Ti<sub>3</sub>Se (space group I-4) by PBEsol+DMFT at 600 K with a fixed double counting -> magnetic ions' share of the states at the poorer edge of the gap by DMFT, taken as 0 if there is no gap or a wide band sets it 0.00 %, electronic heat capacity coefficient by DMFT 9.48 mJ/(mol K²)
VFeRhPt (space group Pmmm) by r²SCAN -> energy above hull 0.0 meV/atom, cohesive energy 5.60 eV/atom, states at Fermi level 0.48 per eV per atom, unenhanced Sommerfeld coefficient 4.56 mJ/(mol K²), density 12.29 g/cm³, formation energy with spin-orbit coupling -0.477 eV/atom
La<sub>6</sub>Fe<sub>9</sub>Al<sub>5</sub> (space group I4/mcm) by r²SCAN -> energy above hull 35 meV/atom, cohesive energy 4.38 eV/atom, states at Fermi level 0.87 per eV per atom, unenhanced Sommerfeld coefficient 40.8 mJ/(mol K²), density 5.90 g/cm³
NiNbO<sub>4</sub> (space group C2/m) by r2SCAN+U -> energy above hull 105 meV/atom, states at Fermi level 0.22 per eV per atom, unenhanced Sommerfeld coefficient 3.06 mJ/(mol K²), density 4.90 g/cm³
NaBa<sub>5</sub>Pd<sub>2</sub> (space group Immm) by r²SCAN -> energy above hull 24 meV/atom, cohesive energy 2.75 eV/atom, states at Fermi level 0.72 per eV per atom, unenhanced Sommerfeld coefficient 13.52 mJ/(mol K²), density 4.27 g/cm³
Ba<sub>2</sub>BSe<sub>4</sub> (space group P2<sub>1</sub>/m) by r2SCAN+rVV10 -> energy above hull 80 meV/atom, cohesive energy 4.50 eV/atom, states at Fermi level 0.09 per eV per atom, unenhanced Sommerfeld coefficient 1.40 mJ/(mol K²), density 5.20 g/cm³
Cu<sub>2</sub>CdSnTe<sub>2</sub>Se<sub>2</sub> (space group Fmm2) by r2SCAN+rVV10 -> energy above hull 32 meV/atom, cohesive energy 3.26 eV/atom, states at Fermi level 0.013 per eV per atom, unenhanced Sommerfeld coefficient 0.24 mJ/(mol K²), density 5.95 g/cm³, formation energy with spin-orbit coupling -0.317 eV/atom
Ca<sub>3</sub>Rh (space group Cmcm) by r2SCAN+rVV10 -> energy above hull 12 meV/atom, cohesive energy 3.38 eV/atom, states at Fermi level 0.60 per eV per atom, unenhanced Sommerfeld coefficient 5.64 mJ/(mol K²), density 3.13 g/cm³
FrIrGe (space group P4/nmm) by r2SCAN+rVV10 -> energy above hull 0.0 meV/atom, states at Fermi level 0.19 per eV per atom, unenhanced Sommerfeld coefficient 1.38 mJ/(mol K²), density 9.66 g/cm³, formation energy with spin-orbit coupling -0.278 eV/atom
non-crystalline S<sub>0.44</sub>Ge<sub>0.22</sub>Se<sub>0.21</sub>Sb<sub>0.13</sub> by r2SCAN+rVV10 (remark: a learned potential made the glass) -> vibrational entropy at 300 K 4.26 k_B per atom, zero-point energy 35.5 meV/atom
Ta<sub>6</sub>Nb<sub>5</sub>Ir (space group Immm) by r²SCAN -> energy above hull 10 meV/atom, cohesive energy 7.43 eV/atom, states at Fermi level 0.93 per eV per atom, unenhanced Sommerfeld coefficient 26.2 mJ/(mol K²), density 13.74 g/cm³, formation energy with spin-orbit coupling -0.182 eV/atom
amorphous Ga20Ge18S62 by r2SCAN+rVV10 (remark: a learned potential made the glass) -> vibrational entropy at 300 K 3.64 k_B per atom, zero-point energy 41.4 meV/atom
non-crystalline Ge<sub>0.47</sub>Se<sub>0.34</sub>Ga<sub>0.19</sub> by r2SCAN+rVV10 (remark: a learned potential made the glass) -> vibrational entropy at 300 K 4.43 k_B per atom, zero-point energy 29.3 meV/atom
Ni2AuSn (space group Fm-3m) by GGA-PBEsol -> lowest optical phonon at the zone centre (negative if imaginary) 135.6 cm⁻¹, mean linear thermal expansion coefficient at 300 K 17.01 10⁻⁶/K, mean Grüneisen parameter at 300 K 3.110, heat capacity at constant pressure at 300 K 102.12 J/(mol K), entropy at 298.15 K 163.92 J/(mol K)
ZrNbCAs (space group P-3m1), P-3m1 order with 10% unlike pairs by PBEsol+DMFT -> electronic heat capacity coefficient γ 1.756 mJ/(mol K²)
chalcopyrite LiInSe<sub>2</sub> (space group I-42d) by r2SCAN, harmonic, at constant volume -> harmonic heat capacity at 298 K by r2SCAN 92.4 J/(mol K) [lab value: LiInSe2 (Pna21): heat capacity 95.08 J/(mol K) (295 K, calorimetry)]
BaRh<sub>2</sub>SiS<sub>6</sub> (space group C2) by PET-OMat, harmonic, on a structure that the potential relaxed and DFT didn't -> ratio of the lowest phonon gap's upper edge to its lower (1 if there is no gap) by a learned potential 1.1, zero-point energy by a learned potential 43.2 meV per atom, vibrational entropy at 298 K by a learned potential 283 J/(mol K)
La2TiZnAs2O2 (space group P-4m2), -0.75% uniaxial strain along [100] by PBEsol+DMFT -> electronic heat capacity coefficient γ 13.024 mJ/(mol K²)
a-Zr<sub>0.7</sub>Si<sub>0.16</sub>Ta<sub>0.14</sub> by r²SCAN (remark: a learned potential made the glass) -> states at Fermi level 0.93 per eV per atom, bare Sommerfeld coefficient 2.6 ×10⁻⁴ k_B/K per atom
SrWSiN<sub>4</sub> (space group P6<sub>3</sub>) by r2SCAN, harmonic -> ratio of the lowest phonon gap's upper edge to its lower (1 if there is no gap) by r2SCAN 1.03, zero-point energy by r2SCAN 82.1 meV per atom, vibrational entropy at 298 K by r2SCAN 136.5 J/(mol K)
Zr<sub>2</sub>Rh<sub>3</sub>In<sub>2</sub> (space group R-3m) by r²SCAN -> energy above hull 36 meV/atom, cohesive energy 5.41 eV/atom, states at Fermi level 0.29 per eV per atom, unenhanced Sommerfeld coefficient 4.76 mJ/(mol K²), density 9.09 g/cm³
Sr<sub>3</sub>Ag<sub>2</sub>In<sub>9</sub> (space group Immm) by r²SCAN -> energy above hull 2 meV/atom, cohesive energy 2.77 eV/atom, states at Fermi level 0.24 per eV per atom, unenhanced Sommerfeld coefficient 7.8 mJ/(mol K²), density 6.78 g/cm³
Li<sub>2</sub>CuSn (space group F-43m) by GGA-PBEsol -> lowest optical phonon at the zone centre (negative if imaginary) 143.0 cm⁻¹, mean linear thermal expansion coefficient at 300 K 21.75 10⁻⁶/K, mean Grüneisen parameter at 300 K 1.550, heat capacity at constant pressure at 300 K 92.16 J/(mol K), entropy at 298.15 K 116.72 J/(mol K)
CoNi<sub>2</sub>Pt<sub>4</sub>Cu (space group P4mm) by r²SCAN -> energy above hull 6 meV/atom, cohesive energy 5.23 eV/atom, states at Fermi level 0.82 per eV per atom, unenhanced Sommerfeld coefficient 15.52 mJ/(mol K²), density 15.96 g/cm³, formation energy with spin-orbit coupling -0.135 eV/atom